Calculated properties

1. GdLuMn₂I (P6₃mc, no. 186): r2SCAN+rVV10 crystallographic density Dx 7.91 g/cm3, formation energy ΔEcp relative to the most competing phases 106 meV atom⁻¹, cohesive energy of the solid 3.88 eV atom⁻¹, DOS at EF 0.32 per eV per atom
2. RbK₂F₇ (C2/m, no. 12): r2SCAN+rVV10 crystallographic density Dx 3.14 g/cm3, cohesive energy of the solid 2.75 eV atom⁻¹
3. CsAgCd₃Te₄ (Cm, no. 8), spin-paired calculation: r2SCAN+rVV10 crystallographic density Dx 5.67 g/cm3, cohesive energy of the solid 2.57 eV atom⁻¹
4. trigonal rubidium hexafluorogermanate: hybrid DFT (HSE06) computed smallest valence-to-conduction band separation at the same k-point 8.55 eV, crystallographic density Dx 4.01 g/cm3, formation energy ΔEcp relative to the most competing phases 8 meV atom⁻¹
5. Zr₇NbGa₄ (P3̄m1, no. 164): r2SCAN with the coupling to phonons electronic specific heat coefficient γ calculated with r2SCAN 27.46 mJ/(mol K²)
6. AuAg₂In (P3̄m1, no. 164): DFT (PBEsol) lattice parameter along the a axis 3.010 Å, c-axis lattice parameter 9.283 Å, crystallographic density Dx 12.03 g/cm3, average distance from each atom to its closest neighbor 2.872 Å
7. Rb₃LuGe₃O₉ (P1, no. 1): r2SCAN, of the electrons alone, at long wavelengths refraction index 1.684, optical anisotropy Δn 0.021
8. TaNi₂ (I4/mmm, no. 139), +1% uniaxial deformation along [110]: DFT (r2SCAN) DOS within ~0.2 eV of EF 0.392 states/eV per atom, mean carrier speed at the Fermi energy 4.517 10⁵ m/s, unscreened plasma energy averaged over polarisation directions 4.292 eV, direction-averaged resistivity scaling figure of merit (ρ0λ) 13.38 10⁻¹⁶ Ω m²
9. Cu2Au7HgAlO2 (P3m1): r2SCAN+rVV10 crystallographic density Dx 15.12 g/cm3, cohesive energy of the solid 4.14 eV atom⁻¹, DOS at EF 0.211 per eV per atom
10. zincblende aluminum phosphide, P = 1.5 GPa: DFT (PBEsol) (remark: without LO-TO splitting) highest-frequency Γ mode without LO–TO splitting 444 cm⁻¹ [measured: AlP (F-43m) at ambient pressure: zone-centre TO phonon 438 cm⁻¹]
11. LaCoIn₅ (P4/mmm, no. 123): DFT (PBEsol) ωln 12.1 meV, λ⟨ω²⟩ 43 meV²
12. Sn4Sb3As (Pm-3m): PET-OMAD-S (machine-learned potential) (remark: doubtful: the cell and its end members may not have kept one structure) mixing enthalpy with respect to Fm3̄m SnAs and Fm3̄m SnSb 32.49 meV atom⁻¹
13. RbMoTeF₅ (P1̄, no. 2), transition: Néel: r2SCAN+U fit to orders mean-field Néel temperature T_N from energy mapping 271 K, Curie-Weiss temperature from energy mapping -259 K, width of the magnon spectrum from mapping the energies of magnetic orders onto a spin model 31 meV, spin-wave velocity vsw from exchange constants fitted to different magnetic orders 17.7 km s⁻¹
14. Mg₄AuHg (Pmc2₁, no. 26): DFT (r2SCAN) crystallographic density Dx 6.91 g/cm3, formation energy ΔEcp relative to the most competing phases 3 meV atom⁻¹, cohesive energy of the solid 2.16 eV atom⁻¹, DOS at EF 0.26 per eV per atom
15. hcp cobalt: DFT (PBEsol) ρ0λ along c 4.721 10⁻¹⁶ Ω m²
16. HfTaRh4B4 (P1): DFT (r2SCAN) rigidity modulus 124.9 GPa, elastic modulus (E) 324 GPa
17. LuIn₃ (Pm3̄m, no. 221): DFT (PBEsol) (remark: doubtful) mean carrier speed at the Fermi energy 7.280 10⁵ m/s
18. m-lithium zirconate: the Bethe-Salpeter equation (on r2SCAN's bands) Eb^BSE (lowest singlet exciton) 0.625 eV, energy separation from S1 to the first bright excitonic state 0.000 meV, energy spacing from the lowest singlet exciton (S1) to the first nondark one 0.000 meV, total oscillator strength per unit volume of the lowest-energy bright exciton 0.46 per nm³, oscillator strength f of the lowest-energy bright exciton, maximized over light polarization 1.4 per nm³, singlet–triplet exchange splitting of the lowest exciton 101.2 meV
19. Mg₂Pd₅ZnB₂ (P4/mbm, no. 127): a learned potential, at 300 K with vibrations, on a structure that the potential relaxed and DFT didn't vibrationally corrected equilibrium volume at 300 K (machine learning interatomic potential) 13.37 Å³ per atom
20. ZnInPS (Pmn2₁, no. 31): a calculation of effective masses (r2SCAN on HSE06's structure, without spin-orbit coupling) (remark: or more) largest principal effective mass of holes 50 m0
21. Au2PbP2 (Cmcm): DFT (r2SCAN) volume 21 Å³ per atom [measured: volume 20.64 Å³/atom (diffraction)]
22. InAg₂Sb (P6̄m2, no. 187): DFT (PBEsol) crystallographic density Dx 8.387 g/cm3, average distance from each atom to its closest neighbor 2.808 Å, lattice parameter along the a axis 4.324 Å, c-axis lattice parameter 5.530 Å, average Ag-site bond length (8 nearest neighbors) 2.832 Å
23. FeRuO₄ (P2₁/c, no. 14): r2SCAN+U crystallographic density Dx 5.81 g/cm3, formation energy ΔEcp relative to the most competing phases -17 meV atom⁻¹
24. sphalerite zinc telluride, -3.6% (001) biaxial strain: optB86b-vdW computed Eg 1.1 eV [measured: unstrained ZnTe (cubic, F-43m): band gap 2.26 eV (300 K)]
25. Na₂B₄O₆(C₂O₄) (P1, no. 1): hybrid DFT (HSE06) computed smallest valence-to-conduction band separation at the same k-point 5.03 eV
26. 1T-germanium disulfide (P3̄m1, no. 164): GW (G0W0 from PBE) computed smallest valence-to-conduction band gap at the same k-point 1.907 eV
27. rocksalt copper(I) chloride: DFT (r2SCAN) crystallographic density Dx 5.00 g/cm3, formation energy ΔEcp relative to the most competing phases 198 meV atom⁻¹ [measured: CuCl (cubic, F-43m): density 4.14 g/cm³ (298 K)]
28. MoSiAs (P4/nmm, no. 129): DFT (PBE) lowest ω_opt(Γ) (< 0 if imaginary) 122.9 cm⁻¹
29. ordered Sc₀.₇₅Al₀.₂₅N (P4/mmm, no. 123), neutral interstitial O (Oᵢ), 32-atom host supercell, chemical potentials taken from the elemental phases: DFT (r2SCAN) (remark: doubtful: it includes the strain energy of another functional's geometry) formation energy E_f -0.9 eV
30. Sc₄Cu₃Au (Im3̄m, no. 229): DFT (PBEsol) heat of formation -0.4 eV atom⁻¹
31. CsGaO₂ (I4̄2d, no. 122), gap: HSE06, wavelength: 589, thickness: 500: an independent-particle absorption spectrum (r2SCAN, shifted to HSE06's gap) computed offset of the absorption edge above Eg 0.17 eV, variation of the optical absorption onset with polarisation 0.09 eV, abs. coeff. (589 nm) 0.00 per μm, maximum theoretical power conversion efficiency (PCE) of a solar absorber layer 500 nm thick 0.0 %, index of refraction n for 589 nm light 1.81, birefringence at 589 nm 0.015
32. URuIr₂ (P4/mmm, no. 123): DFT (r2SCAN) crystallographic density Dx 18.73 g/cm3, cohesive energy of the solid 7.13 eV atom⁻¹, DOS at EF 0.546 per eV per atom